Computed values

r2SCAN run on Co₂SbY₅ (space group Fmmm, orthorhombic) finished: modulus of rigidity = 27.8 GPa, E-modulus = 72.3 GPa, transverse contraction ratio = 0.30, ρ_calc = 5.72 g/cm³, bulk modulus of elasticity = 60.5 GPa, elastic anisotropy (universal index) = 1.3
HSE06 run on HfTa3V4C8 (space group Pm), Nb substituting for V (site 2 of 4), 1 in 8 (remark: doubtful: it includes the strain energy of another functional's geometry) finished: substitution energy = -0.33 eV
r2SCAN+U run on CaO₅SnV (space group C2/c, monoclinic) finished: V–O nearest-neighbor distance = 1.78 Å, Sn–O nearest-neighbor distance = 1.99 Å, Ca–O nearest-neighbor distance = 2.27 Å
r2SCAN run on As₃Cu (space group Pmmn, orthorhombic) finished: ρ_calc = 5.54 g/cm³, E_coh = 3.13 eV per atom, density of states at the Fermi energy = 0.186 per eV per atom
r2SCAN+rVV10 run on Al₂H₄O₉Si₂ (space group Cc, monoclinic) finished: highest lattice vibrational frequency = 3868 cm⁻¹, frequency of the uppermost LO branch as q → 0 = 3868 cm⁻¹, first moment of the normalized phonon density of states = 786 cm⁻¹, Debye temperature ΘD based on the mean phonon frequency ⟨ω⟩ = 1509 K, maximum phonon gap width Δω_max = 2582 cm⁻¹, ZPE = 146.2 meV/atom [measured: Al2H4O9Si2 (P1): Debye temperature 500 K (powder, calorimetric, adiabatic calorimetry)]
HISS run on AuLa₃Ni₂ (space group P4/mmm, tetragonal) (remark: without LO-TO splitting) finished: highest phonon wavenumber at q = 0 (without LO–TO splitting) = 115 cm⁻¹
r2SCAN run on NiAs-type IrSn (space group P6₃/mmc, hexagonal), at 600 K finished: median phonon mean free path for heat conduction = 7.7 nm, median group velocity of heat-carrying phonons = 2.1 km s⁻¹, median τ of heat-carrying phonons = 3.7 ps
LDA run on N₄TeZn₃ (space group I4̄2m, tetragonal) finished: frequency of the lowest Γ-point optical mode (negative values denote imaginary frequencies) = 138.9 cm⁻¹
r2SCAN run on MgPb₃S₄ (space group Pmn2₁, orthorhombic) finished: average electron effective mass = 0.35 mₑ
PBEsol run on B₂Ni₂PdRu (space group Fmm2, orthorhombic), -2.4% biaxial strain in the (010) plane finished: energy difference ΔE with respect to the unstrained lattice = 16.76 meV/atom, mean in-plane stress (negative in compression) = -11.73 GPa
HSE06 run on Br₈Ga₂Ru (space group C2/m, monoclinic) finished: calculated smallest direct gap = 2.83 eV, calculated Eg (with SOC) = 2.75 eV
PET-MAD, in a cluster expansion on structures that the potential relaxed and DFT didn't run on Al₂SiTe (space group I4̄2d, tetragonal), pair: Si Te finished: order–disorder temperature TOD from a cluster expansion (CE) of ML-potential energies = 1130 K, complete disordering temperature (MLIP-based cluster expansion) = 1180 K, antisite concentration at 1000 K from a cluster expansion fitted to a machine-learned potential = 0.5 %, cluster-expansion ordering energy based on a machine-learned interatomic potential = 70 meV/atom
phonons alone in r2SCAN, at 300 K run on B₈MgN₃Sc₆ (space group P3̄m1, trigonal), spin-orbit: if heavy finished: ρph(300 K) = 17.45 uOhm cm, conduction-electron mean free path at 300 K calculated with r2SCAN plus any correction for spin-orbit interaction = 14.3 nm
r2SCAN+rVV10 run on Ca₄Sn₃Te₇ (space group R3̄m, rhombohedral) finished: volume = 32.3 Å³ per atom
r2SCAN run on Mg₂O₈Rh₃ (space group C2/m, monoclinic), at 600 K finished: frequency below which phonons contribute 50% of κL = 81 cm⁻¹, frequency below which phonons contribute 90% of κL = 190 cm⁻¹
AM05 run on CdInAsS (space group R3m) (remark: without LO-TO splitting) finished: highest phonon wavenumber at q = 0 (without LO–TO splitting) = 266 cm⁻¹
r2SCAN run on Fe4CoPt3 (space group I4/mmm) finished: relative change in magnetic moment per unit volumetric strain, (dM/M)/(dV/V) = 0.57, bulk modulus of elasticity = 200 GPa
r2SCAN+U+rVV10 run on Tl2MnCl5 (space group Cm) finished: average electron effective mass = 2.80 mₑ
PET-OMat-S (machine-learned potential) run on LiSScSe (space group P3m1, trigonal) finished: second-order elastic constant C44 = 3.46 GPa, polycrystalline Poisson's ratio ν (Hill average) = 0.367
RS-DDH run on AlNS₂Zn₂ (space group Cmc2₁, orthorhombic) finished: calculated Eg = 3.85 eV
r2SCAN+rVV10 run on InTe₂ (space group C2/m, monoclinic) finished: second-order elastic constant C44 = 7.8 GPa, second-order elastic constant C55 = 11.6 GPa, second-order elastic constant C66 = 9.7 GPa, second-order elastic constant C25 = -5.6 GPa
r2SCAN run on Co3MnSe4 (space group P-43m) finished: K0 = 32 GPa
r2SCAN+U run on Ca₂FeMgO₁₂Si₄ (space group C2, monoclinic) finished: stabilisation energy of spiral magnetic order with respect to the lowest-energy collinear order = 0.0 meV per magnetic atom, canting angle from collinear alignment of the spin spiral's closest spins that rotate relative to each other = 0.00 degrees, turn angle per unit length of the magnetic spiral = 0 ° per nm
HSE06+BSE run on C₄Cl₃CoO₄Si (space group R3, rhombohedral), -0.75% uniaxial strain along [11-20] finished: excitation energy of the lowest-lying bright excitonic state = 3.108 eV, n_BSE(589 nm) = 1.794
DD-RSH-CAM run on tetradymite-type Bi₂Se₂Te, tellurium-on-bismuth antisite defect (Te_Bi) finished: charge-state transition level (+1/−1) referenced to the VBM = 0.73 eV, charge-state transition level (+1/−1) under the CBM = 0.36 eV
r2SCAN run on Ca₄InPt (space group C2/c, monoclinic) finished: N(EF) with SOC = 0.55 per eV per atom
HSE06 run on amorphous Si₀.₄₂₈₆N₀.₅₇₁₄, arsenic dopant on a silicon site (As_Si) (remark: this method missed its lab check in oxides; a learned potential made the glass) finished: std. dev. over sites, vertical level vs. VBM, 0 → +1 = 0.55 eV, std. dev. over sites, vertical level vs. VBM, 0 → -1 = 0.62 eV, std. dev. over sites, vertical level vs. VBM, -1 → 0 = 0.34 eV
r2SCAN run on Al₅RhSr (space group P4/mmm, tetragonal) finished: number of 4d electrons per rhodium atom in filled states = 8.5, Rh 4d-band center vs. EF (occupied states) = -3.21 eV, number of 3p electrons per aluminum atom in filled states = 2.1, Al 3p-band center vs. EF (occupied states) = -2.82 eV
PBE0 run on CdHg₂SeTe₂ (space group P3m1, trigonal) finished: calculated direct band gap = 0.664 eV
r2SCAN run on Ca₃MnN₃ (space group P6₃/m, hexagonal) finished: volume = 15.9 Å³ per atom
SevenNet-0 (machine-learned potential) run on AgCuNi₁₂Zn₂ (space group Cmmm, orthorhombic) finished: G_VRH = 56.38 GPa, Young's modulus E in the Hill approximation = 153.1 GPa, polycrystalline Poisson's ratio ν (Hill average) = 0.358, longitudinal wave velocity of the polycrystalline aggregate = 5.303 km s⁻¹, shear sound speed (polycrystalline) = 2.497 km s⁻¹, Debye temperature from elastic constants = 370.1 K
r2SCAN+rVV10 run on CdRuCl6 (space group C2/m) finished: number of 4d electrons per cadmium atom in filled states = 10, occupied Cd 4d band center relative to the valence band maximum = -7.49 eV, number of 4d electrons per ruthenium atom in filled states = 6.3, occupied Ru 4d band center relative to the valence band maximum = -3.20 eV, number of 3p electrons per chlorine atom in filled states = 5.4, occupied Cl 3p band center relative to the valence band maximum = -2.52 eV